Calculated properties

## KNaGeB3 in R-3m, rhombohedral
r2SCAN results
volume: 17.6 Å³/atom

## W3Mn3Be2B in P-62m, hexagonal, double counting: fixed, kelvin: 600
PBEsol+DMFT at 600 K with a fixed double counting results
magnetic ions' share of the states at the poorer edge of the gap by DMFT, taken as 0 if there is no gap or a wide band sets it: 0.0 %
mean lasting moment of the Mn atoms by DMFT: 0.1 μB

## TiNi2ZnAl4 in I4/mmm, tetragonal
r2SCAN results
density: 5.20 g/cm³
energy above competing phases: 31 meV/atom
cohesive energy: 4.26 eV/atom
states at Fermi level: 0.49 per eV per atom

## BeTiO3 (beryllium titanate) in R-3c, rhombohedral
r2SCAN results
formation energy: -3.04 eV/atom

## Ge5Te4I2 in Cm, monoclinic
optB88-vdW results
calculated band gap: 0.94 eV

## ZnS (zinc(II) sulfide) in P3m1, trigonal
LDA results
hole mass (harmonic mean over directions): 0.367 m_e
expt.: ZnS (wurtzite, P63mc): hole mass = 0.6 m_e

## YNi2Si2 in I4/mmm, tetragonal
PET-OMAD-S (machine-learned potential) results
volume: 14.6 Å³/atom
expt.: volume = 14.97 Å³/atom (diffraction)

## LaHBr2 in P63/mmc
r²SCAN+rVV10 results
formation energy: -1.83 eV/atom

## Ca2VO4 in Fd-3m, cubic
r2SCAN results
density: 3.51 g/cm³
energy above competing phases: 140 meV/atom
cohesive energy: 5.83 eV/atom

## PbSi3O8 in Immm
LDA results
calculated band gap: 2.04 eV

## Na3TiSb2 in Ibam, orthorhombic, double counting: fixed, kelvin: 600
PBEsol+DMFT at 600 K with a fixed double counting, paramagnetic results
mass enhancement by DMFT: 2.2
electronic heat capacity coefficient γ by DMFT, per formula unit: 22.4 mJ/(mol K²)
paramagnet's largest lasting local moment along one axis by DMFT: 0.8 μB
largest instantaneous local moment along one axis by DMFT: 1.72 μB

## BiMnTaO6 in P312, trigonal
r2SCAN results
calculated least direct gap: 1.83 eV

## NaMo2O2(PO4)(P2O7) in P-1, triclinic
r²SCAN+U results
density: 3.37 g/cm³
energy above competing phases: 6 meV/atom

## Co2ZnGa in I4/mmm, tetragonal
r2SCAN results
volume: 11.7 Å³/atom

## RbCuCl3 in P21/c
r²SCAN+rVV10 results
formation energy: -1.43 eV/atom

## La2CeO5 in C2/c
HSE06 results
calculated band gap: 4.16 eV

## Bi2GeTe4 in R-3m, rhombohedral
rev-vdW-DF2 results
net magnetic moment: 0.00 μB/atom

## NaZnGe in P4/nmm, tetragonal
r2SCAN results
shear modulus (Hill average): 20.64 GPa
Young's modulus (Hill average): 52.45 GPa
elastic constant C11: 62.85 GPa
elastic constant C12: 19.36 GPa
elastic constant C13: 31.37 GPa
elastic constant C33: 53.32 GPa

## Li3Ga2 in R-3m
RPBE+SOC results
density of states within about 0.2 eV of the Fermi level: 0.182 states/eV per atom

## rhombohedral germanium(II) telluride, +3% biaxial strain in the (11-20) plane
PBEsol results
bulk modulus: 33 GPa
expt.: unstrained GeTe (R3m): bulk modulus = 36.7 GPa (resonant ultrasound spectroscopy at room temperature)

## Ba2CrTaO6 in Fm-3m, cubic
r2SCAN results
magnetisation: 0.00 T

## CsRbWO4 in P-3m1
r2SCAN results
formation energy: -2.33 eV/atom

## RbTlO in C2/m, monoclinic
r²SCAN+rVV10 results
net magnetic moment: 0.00 μB/atom

## Co9S8 (nonacobalt octasulfide) in Fm-3m, cubic
r2SCAN results
density: 5.70 g/cm³
energy above competing phases: 51 meV/atom
cohesive energy: 4.32 eV/atom
states at Fermi level: 0.30 per eV per atom
expt.: density = 5.34 g/cm³ (pentlandite, X-ray cell), cohesive energy = 4.23 eV per atom

## Ti2Ta2S5 in R3m, rhombohedral
r²SCAN+D4 results
width of the hyperbolic range of photon energy: 0.00 eV
chroma C*: 14
lightness L*: 61
redness a*: 13
yellowness b*: -4
least plasma energy over polarisations: 0.30 eV

## ScOCl (scandium oxide chloride) in Pmmn, orthorhombic
r2SCAN results
density: 2.78 g/cm³
energy above competing phases: -42 meV/atom
cohesive energy: 5.99 eV/atom

## RbCl5 in P63/mmc
HSE06 results
calculated band gap: 2.71 eV

## wurtzite BeSe in P63mc
HSE06@PBE results
calculated smallest direct gap: 5.045 eV
expt.: BeSe (zincblende, F-43m): smallest direct gap = 5.5 eV (direct gap at zone centre)

## NbMo in Pm-3m
PBE results
density of states within about 0.2 eV of the Fermi level: 0.604 states/eV per atom
Drude plasma energy (mean over directions): 8.207 eV
resistivity times mean free path, ρλ (mean over directions): 6.458 10⁻¹⁶ Ω m²

## NaAgF4 in C2/m
r2SCAN results
volume: 13.5 Å³/atom
expt.: NaAgF4 (I4/mcm): volume = 13.50 Å³/atom (diffraction)

## LaTi2O5F in Pnma, orthorhombic
r2SCAN results
calculated band gap: 3.41 eV

## Pr2MgAg3Au4 in R-3m, rhombohedral
r2SCAN results
remark: 4f moments left out
net magnetic moment: 0.00 μB/atom